First-principles data

Calculations on NaMn2CrF8 (Cmmm) with r²SCAN+U yield a ⟨q_Bader⟩(Na) of 0.91 e, a ⟨q_Bader⟩(Mn) of 1.67 e, a ⟨q_Bader⟩(Cr) of 2.06 e and a ⟨q_Bader⟩(F) of -0.79 e. Calculations on UAuSb₂ (P4/nmm) with r2SCAN yield a theoretical density of 11.4 g/cm³. With r2SCAN, we obtain for AmOCl (P4/nmm) an interband ε_2 at 0.5 eV of 3.2, an interband ε_2 at 0.75 eV of 2.8, an interband ε_2 at 1 eV of 1.9, an interband ε_2 at 1.25 eV of 1.2, an interband ε_2 at 1.5 eV of 0.90 and an interband ε_2 at 2 eV of 0.15. With r2SCAN, we obtain for Sc₂Mn₃Ni (P6₃/mmc) a volume of 16 Å³ per atom. With r2SCAN, we obtain for alpha-Sn (Fd-3m) an interband ε_2 at 3 eV of 19 and an interband ε_2 at 5 eV of 6.2. With r2SCAN, we obtain for MnIr₂ (Cm) a volume of 14 Å³ per atom. With LDA, we obtain for Ge₃S₂Se (Immm) a calculated band gap of 0.0 eV. Calculations on Be2SSe (P-4m2) (at 8 GPa) with PET-OMat-S (machine-learned potential) yield a volume of 15 Å³ per atom. Calculations on C10H16CaCuO10 (P-1) with r²SCAN+rVV10 yield an energy above the convex hull of 120 meV/atom, an E_coh per atom of 4.75 eV atom⁻¹ and a theoretical density of 1.88 g/cm³. With PBEsol, we obtain for BaHgSn (P63/mmc) a volume of 33 Å³ per atom. Measurements on it find a volume of 33.17 Å³/atom (diffraction). Calculations on MnNbO3F (P21/m) with r²SCAN+U and HSE06 yield a max. polar LO freq. of 997 cm⁻¹. Calculations on SrRh₂Sb₂ (C2/m) with r2SCAN yield a number of 4d electrons per rhodium atom in filled states of 8.6, a rhodium 4d band centre (filled states only, Fermi level at zero) of -2.45 eV, a number of 5s electrons per antimony atom in filled states of 1.6, an antimony 5s band centre (filled states only, Fermi level at zero) of -9.97 eV, a number of 5p electrons per antimony atom in filled states of 3.5 and an antimony 5p band centre (filled states only, Fermi level at zero) of -3.64 eV. Calculations on C₉H₁₁NS₃ (P1) with rVV10 yield a formation energy from the elements of -0.1 eV atom⁻¹. With r²SCAN shifted to the HSE06 gap, we obtain for RbRhS2 (R-3m) a calculated E_onset − E_g of 0.22 eV, a lowest photon energy with direct absorption coefficient α_dir ≥ 10 μm⁻¹ of 2.72 eV, an α at 589 nm (direct transitions only) of 0.00 per μm and an ideal PCE at 0.5 μm absorber thickness (direct transitions only) of 12.8 %. Calculations on Sc₅GeS₅ (C2/m) with r2SCAN yield a shear modulus of 58.3 GPa, an elastic modulus of 142 GPa, a transverse contraction ratio of 0.22, a theoretical density of 3.48 g/cm³, a bulk modulus (K) of 83.3 GPa and a universal anisotropic index of 0.37. Calculations on SiGe (P3m1) ((0001)-plane biaxial strain: +1.5%) with r2SCAN yield a lowest zone-centre optic mode frequency (negative when imaginary) of 61.75 cm⁻¹.